First-principles data

antiperovskite Ni3InN; HSE06 + SOC; undoped Seebeck coefficient (300 K): 8 μV/K; undoped Seebeck coefficient (600 K): 15 μV/K; undoped Seebeck coefficient (900 K): 20 μV/K
CuCo(PO4)2 (P21/m, monoclinic); r2SCAN+U; theoretical least direct gap: 0.40 eV
SrMgRh (I4/mmm); r²SCAN; resistivity times mean free path along worst axis: 36.1 ×10⁻¹⁶ Ω m²
Y6MnSn2S14 (P3, trigonal); r²SCAN; isochoric specific heat at 298 K: 0.412 J/(g K)
Na3Ca2SbO6 (Fddd, orthorhombic); r²SCAN; hole mass (along c): 2.8 m_e; hole mass (along a): 3.5 m_e; hole mass (along b): 10 m_e
C12H10N6 (P-1); HSE06; theoretical least direct gap: 2.92 eV; theoretical band gap with spin-orbit coupling: 2.82 eV
B1 BaS, free holes; HSE06 + SOC; Seebeck coefficient at 900 K (doping 1e+18 per cm³): 827 μV/K; Seebeck coefficient at 900 K (doping 1e+19 per cm³): 628 μV/K; Seebeck coefficient at 900 K (doping 1e+20 per cm³): 432 μV/K; Seebeck coefficient at 900 K (doping 1e+21 per cm³): 244 μV/K
Ta5Ru4Rh (P4/mmm, tetragonal); r²SCAN; mean Bader basin volume (Ta): 13.6 Å³; mean Bader basin volume (Ru): 17.8 Å³; mean Bader basin volume (Rh): 18.6 Å³
monoclinic HfO2, Si-on-Hf substitution next to a W-on-Hf substitution (Si_Hf–W_Hf); PBE0; transition level above valence band (+3/+2): 0.59 eV; transition level above valence band (+2/+1): 3.54 eV; transition level above valence band (+1/0): 4.23 eV; transition level above valence band (0/-1): 5.11 eV; transition level above valence band (-1/-2): 5.30 eV
Cs2UOBr5 (I4mm, tetragonal); r2SCAN+U; sizes of spin moments (with spin-orbit coupling, U): 0.74 μB
glassy Ge43Te17S40 (at.%); r2SCAN+rVV10 (remark: a learned potential made the glass; this method failed its lab check; its conductivities tend to be low); Allen-Feldman thermal conductivity (600 K): 0.189 W/(m K)
Y8N7 (Fm-3m); r²SCAN; volume: 16 Å³ per atom
monoclinic Sb2AsS2 (20-1) with a monoclinic NbSb2 (20-1) overlayer; r2SCAN+rVV10 with HSE06 band edges (remark: this method failed a lab check: a barrier's change between two metals on one substrate); electron barrier: 0.574 eV; hole barrier: 0.0321 eV
TmAu3 (Pmmn, orthorhombic); optB86b-vdW; formation energy: -0.8 eV per atom
Ag5Si (C2/m); GGA-PBEsol; theoretical band gap: 0.0 eV
Sr2ScGaO5 (Ima2, orthorhombic), free holes; HSE06 + SOC; Seebeck coefficient at 600 K (doping 1e+18 per cm³): 699 μV/K; Seebeck coefficient at 600 K (doping 1e+19 per cm³): 501 μV/K; Seebeck coefficient at 600 K (doping 1e+20 per cm³): 304 μV/K; Seebeck coefficient at 600 K (doping 1e+21 per cm³): 119 μV/K
glassy O63.64La18.18Si18.18, Si antisite on the O site (Si_O), mean across sites; HSE06 (remark: this method missed its lab check; a learned potential made the glass); vertical level above valence band (charge +1 to +2): 1.79 eV; vertical level below conduction band (charge +1 to +2): 4.04 eV; vertical level above valence band (charge +1 to 0): 4.73 eV; vertical level below conduction band (charge +1 to 0): 1.11 eV; vertical level above valence band (charge 0 to +1): 2.31 eV; vertical level below conduction band (charge 0 to +1): 3.53 eV
VCrC2 (R-3m, rhombohedral); r²SCAN; elastic constant (C11): 558 GPa; elastic constant (C12): 149 GPa; elastic constant (C13): 157 GPa; elastic constant (C33): 508 GPa; elastic constant (C44): 212 GPa; elastic constant (C14): 14.2 GPa
CsHSO4 (P21/m, monoclinic); r²SCAN; elastic constant (C44): 11.0 GPa; elastic constant (C55): 12.9 GPa; elastic constant (C66): 7.2 GPa; elastic constant (C15): -3.9 GPa; elastic constant (C25): -3.4 GPa; elastic constant (C35): -0.4 GPa
ordered Ba0.5Ca0.5HPO4 (P21/c, monoclinic); r²SCAN; elastic constant (C11): 113 GPa; elastic constant (C12): 45.6 GPa; elastic constant (C13): 31.8 GPa; elastic constant (C22): 135 GPa; elastic constant (C23): 55.8 GPa; elastic constant (C33): 86.4 GPa
glassy Sb41Te32Se27 (at.%); r2SCAN+rVV10 (remark: a learned potential made the glass); density: 5.644 g/cm³; Young's modulus: 19.900 GPa; mean coordination: 2.620; mean bond length: 2.793 Å; formation energy: -0.093 eV/atom
Sr2SnF8 (Cm, monoclinic); r²SCAN; field gradient Vzz (Sr): -6.90 ×10²¹ V/m²; field gradient's asymmetry (Sr): 0.39; quadrupole coupling size (Sr): 50.9 MHz; highest NQR line (Sr): 8.37 MHz; field gradient Vzz (Sn): 12.7 ×10²¹ V/m²; field gradient's asymmetry (Sn): 0.10
BaV10O17 (C2/c, monoclinic); r2SCAN+U; elastic constant (C46): 6.0 GPa
ScSi2NbO8 (I-4m2, tetragonal); HSE06; theoretical smallest direct gap: 4.707 eV
Ca2CuGe2Si (Fmmm, orthorhombic); r²SCAN; theoretical band gap: 0.0 eV
InVO4 (Cmcm, orthorhombic), +3% (001) biaxial strain; HSE06+BSE; binding energy of the lowest direct exciton: 1.200 eV; energy of the lowest bright exciton: 3.848 eV; refractive index at 589 nm with excitons: 2.072
CaMg5Se6 (C2/m, monoclinic); r²SCAN; shortest distance from Mg to its first shell of neighbours: 2.671 Å; longest distance from Mg to its first shell of neighbours: 2.799 Å
2H-ScCuO2 (P63/mmc), +2% uniaxial strain along [0001], other dimensions held; GGA-PBEsol; lowest optical phonon at the zone centre (negative if imaginary): 60.47 cm⁻¹; mean electronic relative permittivity: 6.075; long-wavelength refractive index (mean over directions): 2.465; birefringence (extraordinary less ordinary index): -0.148
(1-11)-oriented AgP15 surface (P-1, triclinic), top layer 3 P, then 3 P and 3 P, from the bulk band edges; HSE06; surface electron affinity: 3.9 eV
rhombohedral perovskite LaAlO3, N-on-O substitution next to a N-on-O substitution (N_O–N_O); PBE0; binding energy (positive if they attract) (N_O(0) + N_O(0) → N_O–N_O(0)): 1.05 eV
K2AcLuSe4 (P2/m, monoclinic); MACE-MPA-0 (machine-learned potential); volume: 32 Å³ per atom
CoSn (P6/mmm, hexagonal); r²SCAN; theoretical band gap: 0.0 eV; vs measured: band gap 0 eV (metallic, no gap)